Simulation summary

Compound  Space group  Case  Functional  Remark  Result  measured
spinel zirconium(IV) nitride  -  -  r2SCAN shifted to the HSE06 gap  -  RI (long-wavelength limit) 2.84; ε_inf 8.05; index of refraction n for 589 nm light 3.28; photon energy at which the direct absorption coefficient reaches 1 μm⁻¹ 2.12 eV; computed absorption onset energy minus bandgap 0.53 eV; photon energy at which the direct absorption coefficient reaches 10 μm⁻¹ 2.34 eV  Zr3N4 (phase not stated): refractive index = 3.2
PtSiS  Pca21  -  DFT (PBEsol)  without LO-TO splitting  highest optical phonon frequency at Γ 443 cm⁻¹  -
scheelite-type calcium chromate  -  -  DFT (r2SCAN)  -  elastic tensor component C16 -13.9 GPa  -
Ruddlesden-Popper SrLa₂Al₂O₇  I4/mmm, no. 139  -  r2SCAN + spin-orbit coupling  -  valence-band spin-splitting energy 0.00 meV; α (VB spin splitting) 0.00 eV Å; SOC-induced conduction-band spin splitting 0.00 meV; CB spin-splitting coefficient α 0.00 eV Å  -
aluminum arsenide  P4₂/mnm, no. 136  -  r2SCAN shifted to the HSE06 gap  -  computed absorption onset energy minus bandgap 0.87 eV; photon energy at which the direct absorption coefficient reaches 10 μm⁻¹ 3.37 eV; direct absorption coefficient at 589 nm 0.00 per μm; theoretical maximum power conversion efficiency of a 0.5 μm thick solar cell from direct absorption 4.7 %  -
Pt₂Hf₈N₇  R-3m, no. 166  -  DFT (r2SCAN)  -  volume 13 Å^3/atom  -
TlCuPaTe₃  Cmcm, no. 63  -  r2SCAN+rVV10  -  computed min. direct gap 0.68 eV; computed E_g^SOC 0.46 eV  -
calcium metagermanate perovskite  Pnma, no. 62  calcium on the germanium site  r2SCAN with HSE06 band edges  further charges may be stable  E(-1/-2) - E_VBM 1.52 eV; E_CBM - E(-1/-2) 2.37 eV  -
ZnRh₃  P-6m2, no. 187  -  hybrid DFT (HSE06)  -  computed VBM–CBM gap 0.0 eV  -
iron oxychloride  Pmmn, no. 59  -  HSE06+D3, Reuss's bound, as under hydrostatic pressure  -  B_0 27 GPa  bulk modulus = 45 GPa (FeOCl type, 6 K, XRD equation of state)
sodium aluminium diphosphate  P2₁/c, no. 14  holes in the valence band  r2SCAN + spin-orbit coupling  -  S at carrier concentration 1e+18 cm⁻³ and T = 600 K 740 μV/K; S at carrier concentration 1e+19 cm⁻³ and T = 600 K 541 μV/K; S at carrier concentration 1e+20 cm⁻³ and T = 600 K 343 μV/K; S at carrier concentration 1e+21 cm⁻³ and T = 600 K 146 μV/K  -
HoCuSb₂  P4/nmm, no. 129  -  DFT (r2SCAN)  -  volume-specific absorption cross-section σ_abs/V of a small sphere in H₂O (400–700 nm) 13 μm²/μm³; volume-specific absorption cross-section σ_abs/V of a small sphere in H₂O (700–1350 nm) 6.0 μm²/μm³  -